Simulation summary

Compound & Symmetry & Case & observed & Method & Remark & Result \\
\hline
BaO$_6$Sb$_2$ & P$\bar{3}$1m, #162 & Si incorporated on the Sb sublattice, in the growth that favours it most & - & r2SCAN with HSE06 band edges & further charges may be stable & E$_{form}$ at the VBM (q = 0) 2.45 eV; E$_{form}$ at the VBM (q = -1) 4.72 eV \\
beta-La$_2$O$_6$W & - & H at an interstitial site, in the growth that favours it most & - & r2SCAN with HSE06 band edges & - & midgap formation energy 0.09 eV \\
bütschliite C$_2$CaK$_2$O$_6$ & - & - & bulk modulus = 46.9 GPa (single crystal, 295 K, single-crystal and powder synchrotron XRD in a diamond anvil cell) & r2SCANh, Reuss's bound, as under hydrostatic pressure & - & bulk elastic modulus 48 GPa \\
As$_4$BaSr$_2$ & Fdd2, #43 & holes & - & HSE06+SOC & - & peak τ-scaled power factor σS²/τ at 300 K 12 ×10¹⁰ W/(m K² s); peak τ-scaled power factor σS²/τ at 600 K 21 ×10¹⁰ W/(m K² s); peak τ-scaled power factor σS²/τ at 900 K 25 ×10¹⁰ W/(m K² s) \\
InMg$_3$Rh$_3$ & R$\bar{3}$m, #166 & (10$\bar{1}$1) surface plane & - & r2SCAN & - & γ$_{surf}$ 1.4 J m⁻² \\
CrGaRuTi & F$\bar{4}$3m, #216 & - & - & r2SCAN & - & lightness (L*) 76; a* coordinate in CIELAB color space 5; colour coordinate b* -2; C*$_{ab}$ 5 \\
CaPtZn$_2$ & Cmcm, #63 & - & - & r2SCAN & - & 11 component of the elastic stiffness tensor in Voigt notation 128 GPa; 12 component of the elastic stiffness tensor in Voigt notation 46.5 GPa; 13 component of the elastic stiffness tensor in Voigt notation 76.8 GPa; 22 component of the elastic stiffness tensor in Voigt notation 85.8 GPa; 23 component of the elastic stiffness tensor in Voigt notation 25.2 GPa; 33 component of the elastic stiffness tensor in Voigt notation 75.9 GPa \\
Si$_4$Ti$_3$W$_3$ & Amm2, #38 & - & - & PET-OMAD-S (machine-learned potential) & - & lowest zone-center optical phonon frequency (negative if imaginary) 97.83 cm-1 \\
HfN$_2$Ti$_2$ & R$\bar{3}$m, #166 & - & - & PBEsol+DMFT at 600 K with a fixed double counting, paramagnetic & - & band gap of the paramagnetic state from DMFT 0.0 eV; DMFT mass renormalization 1.20; linear specific-heat coefficient γ (DMFT, per f.u.) 5.3 mJ/(mol K²); DMFT local moment μ$_{loc}$ (instantaneous) 1.546 μ_B; local magnetic moment at long times in dynamical mean-field theory 0.10 μ_B \\
olivine-type CaYGaO4 & Pnma & at 600 K & - & r2SCAN & - & intragranular κ$_{lat}$ along the a axis (grain size 100 nm) 2.9 W m-1 K-1; κ$_L$ ∥ b (within one 100 nm grain) 4.2 W m-1 K-1; intragranular κ$_{lat}$ along the c axis (grain size 100 nm) 3.5 W m-1 K-1 \\
Au$_4$Ge$_4$Sr$_3$ & Immm, #71 & - & - & r2SCAN & - & density of states at the Fermi level with spin-orbit coupling 0.44 per eV per atom \\
Li$_2$NpSe$_4$Sr & P2/m, #10 & - & - & r2SCAN & - & CBM effective mass 8.20 m_e \\